First-principles data

[PBE] Sc2Ti2O7 (space group C2/m), Pb substituting for Sc, 16.7% Pb: total spin magnetic moment of the cell = 0.999 μB, maximum local spin moment = 0.241 μB
[r2SCAN] Na6Pb3P4S16 (space group R3m, rhombohedral): mass per unit volume = 3.41 g/cm3, energy relative to the most stable decomposition products = -15 meV atom⁻¹, E_coh per atom = 3.45 eV per atom; vs measured: Na6Pb3P4S16 (β, cubic): density 3.584 g/cm³ (173 K, calculated from X-ray cell)
[r2SCAN] Li15Cu8Ge6 (space group R-3m), wavelength: 633, thickness: 10: CIE a* = 0.00, CIELAB b* = 41, chroma C* = 41, flat-surface absorptance averaged over the solar spectrum = 34 %, luminous transmittance in daylight (10 nm film) = 60 %, width of the hyperbolic energy window = 0.00 eV
[RPBE] ordered Cd0.5Zn0.5S (space group P-4m2, tetragonal), -1.2% isotropic strain within the (001) plane: lowest optical-branch frequency at the BZ center (negative for an imaginary mode) = 68.36 1/cm
[r2SCAN, of the electrons alone, at long wavelengths] TaO2I (space group Cmcm): birefringence = 0.537, refractive index n = 2.350
[r2SCAN] Eu2PdSi3 (space group P6/mmm, hexagonal): mass per unit volume = 6.40 g/cm3, energy relative to the most stable decomposition products = -86 meV atom⁻¹, E_coh per atom = 4.55 eV per atom, density of states at the Fermi energy = 0.75 per eV per atom
[PBE] c-BAs: εs = 9.9
[PBE] La4O4SeS (space group P2/m, monoclinic): mass per unit volume = 5.93 g/cm3, energy relative to the most stable decomposition products = 4 meV atom⁻¹, E_coh per atom = 6.63 eV per atom
[PBE] Mg2Zr5O12 (space group P1): atomic volume = 11.8 Å^3/atom
[PBE] YCoIrB2 (space group F222, orthorhombic): mass per unit volume = 8.93 g/cm3, E_coh per atom = 6.43 eV per atom, density of states at the Fermi energy = 0.47 per eV per atom
[PBEsol] rock-salt RbCl (space group Fm-3m) (remark: without LO-TO splitting): highest phonon wavenumber at q = 0 (without LO–TO splitting) = 113 1/cm; vs measured: RbCl (Fm-3m): highest zone-centre phonon 118 cm⁻¹ (film, far-infrared transmission)
[G₀W₀@r2SCAN (with r2SCAN's spin-orbit coupling added)] CsGeIO6 (space group P312, trigonal): calculated minimum direct band gap (G0W0+SOC) = 5.76 eV, calculated difference between the direct and fundamental band gaps (G0W0+SOC) = 0.13 eV
[G₀W₀@HSE06] SrHgO2 (space group R-3m, rhombohedral), start: HSE06: min. Eg^dir (G0W0, HSE06 start) = 5.19 eV, minimum direct gap minus fundamental gap (G0W0 on HSE06) = 0.21 eV
[GW (G₀W₀@r2SCAN)] BaGaSiH (space group P3m1, trigonal), start: r²SCAN: calculated band gap = 1.07 eV
[PBEsol] In2GaN3 (space group P-3m1, trigonal), +1% isotropic strain within the (0001) plane: lattice parameter a = 3.216 Å, c = 7.789 Å, mass per unit volume = 8.124 g/cm3, ⟨dNN⟩ = 2.244 Å, shortest Ga–X distance (X in the first shell) = 2.189 Å, largest Ga–ligand distance in the first coordination shell = 2.189 Å
[r2SCAN+U] LiVF5 (space group C2/c, monoclinic): calculated Eg^dir = 1.33 eV
[LDA] MoSeTe (space group P3m1, trigonal), two-dimensional crystal, 1L nanosheet: cleaving energy = 0.26 J m-2
[phonons alone in PBEsol, at 300 K] ZrTiB2C (space group R3m): 300 K mean free path of conduction electrons = 39.3 nm
[r2SCAN] silicon–germanium with 10% germanium content, grown at 425 °C and doped with boron to 10^19.45 atoms/cm³: log10 of the hole concentration in cm⁻³ = 19.45, acceptor level EA = 0.0254 eV, supersaturation Δμ = 0.416 eV
[r2SCAN] ZrGa2 (space group Cmmm, orthorhombic), (100)-oriented surface: specific surface energy = 1.25 J m-2
[rev-vdW-DF2] LiAl(CN2)2 (space group C222): total magnetic moment per atom = 0.00 Bohr magnetons per atom
[PBEsol] In4SbP3 (space group P-43m): longitudinal acoustic velocity (polycrystalline average) = 4.312 km/s, shear sound speed (polycrystalline) = 2.311 km/s, θD^el = 254.4 K
[r2SCAN+rVV10] stannite-type Cu2MnSnS4: heat of formation = -0.60 eV per atom
[PBEsol] ordered CuI0.25Cl0.75 (space group P-43m, cubic) (remark: doubtful: differences from other cells or methods may come from unequal k-meshes, smearings or other settings): mean high-frequency relative permittivity = 6.295
[r2SCAN+rVV10] ScCBr (space group C2/m, monoclinic): smallest principal plasma frequency ħω_p = 0.46 eV, flat-surface absorptance averaged over the solar spectrum = 56 %, −ε1/ε2 at 633 nm = 0.00, reflectance (633 nm) = 37 %
[r2SCAN] Sn2As12P7 (space group P-3): mass per unit volume = 4.76 g/cm3, E_coh per atom = 3.03 eV per atom, density of states at the Fermi energy = 0.20 per eV per atom
[PBEsol] tetragonal zircon BiVO4 (space group I41/amd, tetragonal), at 9 GPa: εs = 22.6; vs measured: BiVO4 (C2/c) at ambient pressure: static permittivity 68 (ceramic, microwave frequency)
[r2SCAN+rVV10] CaEuN (space group R3m, rhombohedral): heat of formation = -0.94 eV per atom
[r2SCAN+rVV10 with independent particles and r2SCAN+rVV10's gap] GaTeCl (space group Pnnm, orthorhombic), gap: own, wavelength: 589, thickness: 500: high-frequency dielectric constant ε∞ in the independent-particle approximation = 6.31
[GLLB-SC] Ca3Ga3SnGe2H3 (space group R3, rhombohedral): calculated band gap = 0.99 eV
[r2SCAN, of the electrons alone, at long wavelengths] LaTeCl (space group P4/nmm, tetragonal): birefringence = 0.236, refractive index n = 2.738
[HSE06@PBE] cubic K2SiF6: calculated lowest direct bandgap = 9.936 eV; vs measured: optical gap 9.6 eV (powder, 7.3 K, exciton peak in synchrotron VUV luminescence excitation spectrum)